Computed values

At the rVV10 level, trigonal Cu3Ir4Ge2 (No. 164) shows a V/N of 14.1 Å³ per atom.
At the r2SCAN level, tetragonal La2NiIr4P3 (No. 115) shows a V/N of 16.9 Å³ per atom.
According to r2SCAN, triclinic WMo2GaSi5 (No. 1) has a V/N of 13.6 Å³ per atom.
According to r2SCAN, SbNbO4 (C2/c) has a V/N of 13.1 Å³ per atom. In experiments on SbNbO4 (Pna21), the volume is 13.47 Å³/atom (diffraction).